{"formula": "rhombohedral YSbO3", "sg": "R3m", "xc": "r2SCAN", "volume [Å³ per atom]": 17.7}
{"formula": "rhombohedral TmOBr", "sg": "R-3m", "xc": "r²SCAN+D4", "volume [Å³ per atom]": 20.0}
{"formula": "orthorhombic GdSi3N5", "sg": "P212121", "xc": "r2SCAN", "volume [Å³ per atom]": 11.4}
{"formula": "orthorhombic V2Pt3", "sg": "Immm", "xc": "r2SCAN", "volume [Å³ per atom]": 14.3}
{"formula": "Rb2SeI4", "sg": "I4/mmm", "xc": "LAK", "volume [Å³ per atom]": 46.9}
{"formula": "orthorhombic Mg6La4LiAg", "sg": "Fmm2", "xc": "PBEsol", "volume [Å³ per atom]": 26.2}
{"formula": "monoclinic Ba2CeMg2Bi4", "sg": "C2/m", "xc": "r²SCAN+rVV10", "volume [Å³ per atom]": 34.6}
{"formula": "monoclinic Rb3PuBr7", "sg": "Cm", "xc": "r²SCAN+U", "volume [Å³ per atom]": 40.7}
{"formula": "monoclinic Li2UNp2S6", "sg": "C2/m", "xc": "r2SCAN", "volume [Å³ per atom]": 23.7}
{"formula": "rhombohedral V2Mn3CoGa2", "sg": "R3m", "xc": "PBEsol", "volume [Å³ per atom]": 11.6}
{"formula": "orthorhombic Ni2Al", "sg": "Cmc21", "case": "at 2.5 GPa", "xc": "r2SCAN", "volume [Å³ per atom]": 11.5}
{"formula": "orthorhombic LaZrNi10", "sg": "Pmmm", "xc": "r2SCAN", "volume [Å³ per atom]": 13.2}
{"formula": "monoclinic Ba2GeSe4", "sg": "P21/m", "case": "+1% biaxial strain in the (100) plane", "xc": "PBEsol", "volume [Å³ per atom]": 30.1, "observed": "unstrained Ba2GeSe4 (P21/m): volume 30.72 Å³/atom (diffraction)"}
{"formula": "rhombohedral TlCa2TaO6", "sg": "R3", "xc": "r2SCAN", "volume [Å³ per atom]": 13.4}
{"formula": "fresnoite-type Rb2V3O8", "xc": "r²SCAN+U", "volume [Å³ per atom]": 17.1}
{"formula": "trigonal Mg2ZnAs2", "sg": "P3m1", "xc": "r2SCAN", "volume [Å³ per atom]": 20.0}
{"formula": "monoclinic LaCuO2", "sg": "C2/m", "xc": "MACE-MPA-0+D3(BJ) (machine-learned potential)", "volume [Å³ per atom]": 18.0, "observed": "LaCuO2 (R-3m): volume 18.10 Å³/atom (diffraction)"}
{"formula": "orthorhombic NiCu", "sg": "Pnma", "xc": "r2SCAN", "remark": "doubtful", "volume [Å³ per atom]": 10.9}
{"formula": "Cu2SnS3", "sg": "Cc", "case": "at 6 GPa", "xc": "PET-MAD-S 1.6 (machine-learned potential)", "volume [Å³ per atom]": 18.6, "observed": "Cu2SnS3 (Cc) at ambient pressure: volume 20.06 Å³/atom (293 K, diffraction)"}
{"formula": "CaPbF6", "sg": "R-3", "xc": "PBEsol", "remark": "doubtful: two programs disagree under PBEsol", "volume [Å³ per atom]": 18.5}
{"formula": "orthorhombic C5H5Br2N", "sg": "Pca21", "case": "at 3 GPa", "xc": "r²SCAN+rVV10", "volume [Å³ per atom]": 11.2, "observed": "C5H5Br2N (Pca21) at ambient pressure: volume 13.58 Å³/atom (297 K, diffraction)"}
{"formula": "tetragonal CsRbMg2As2", "sg": "P4mm", "xc": "PET-OMAD-S (machine-learned potential)", "volume [Å³ per atom]": 29.2}
{"formula": "orthorhombic Zn3(VO)2(PO4)4", "sg": "Fmm2", "xc": "r2SCAN", "volume [Å³ per atom]": 12.9}
{"formula": "tetragonal YSc2GaN", "sg": "P4/mmm", "xc": "r2SCAN", "volume [Å³ per atom]": 18.2}
{"formula": "tetragonal ZnAlSn", "sg": "P4/nmm", "xc": "r2SCAN", "volume [Å³ per atom]": 19.4}
{"formula": "Rh3Sn4", "sg": "R-3m", "xc": "PBEsol", "volume [Å³ per atom]": 19.8}
{"formula": "monoclinic Hf2(AsO4)2(SO4)", "sg": "Cc", "xc": "r2SCAN", "volume [Å³ per atom]": 16.2}
{"formula": "MnBAsO", "sg": "Pmc21", "xc": "r2SCAN", "volume [Å³ per atom]": 14.8}
{"formula": "monoclinic CaCr2O7", "sg": "P21", "xc": "r2SCAN", "volume [Å³ per atom]": 19.0}
{"formula": "tetragonal Hf2Si", "sg": "I4/mcm", "case": "+2.4% biaxial strain in the (001) plane", "xc": "HSEsol", "volume [Å³ per atom]": 18.9}
{"formula": "trigonal RbCoZnH6", "sg": "P312", "xc": "r2SCAN", "volume [Å³ per atom]": 11.4}
{"formula": "rhombohedral BaFeNiP2O8", "sg": "R3", "xc": "PBEsol", "volume [Å³ per atom]": 12.0}